First-principles data

| formula | symmetry | functional | remark | result | observed |
|---|---|---|---|---|---|
| NaHg2OsO4 | I-4m2 | r2SCAN+rVV10 shifted to the HSE06 gap | - | calculated optical absorption onset relative to E_g 0.05 eV; direct absorption onset at α = 10 μm⁻¹ 3.33 eV; direct absorption coefficient at 589 nm 0.071 per μm; η_max of an ideal 0.5 μm thick solar cell (direct transitions only) 11.6 % | - |
| In0.38Sn0.36Ga0.18Al0.08O1.68 glass | - | r2SCAN+rVV10 | a learned potential made the glass | mass density (ρ) 6.326 g/cm³; elastic modulus (E) 119 GPa; mean cation coordination number 5.54; mean bond length ⟨d⟩ 2.065 Å; formation energy per atom -1.92 eV/atom | - |
| orthorhombic Zr(SO4)2 | Pnma | r2SCAN shifted to the HSE06 gap | - | direct absorption onset at α = 1 μm⁻¹ 5.55 eV; calculated optical absorption onset relative to E_g 0.06 eV; direct absorption onset at α = 10 μm⁻¹ 5.84 eV; direct absorption coefficient at 589 nm 0.00 per μm; η_max of an ideal 0.5 μm thick solar cell (direct transitions only) 0.0 % | - |
| erlichmanite (OsS2) | - | rVV10 | - | volume 16 Å³ per atom | volume = 14.79 Å³/atom (diffraction) |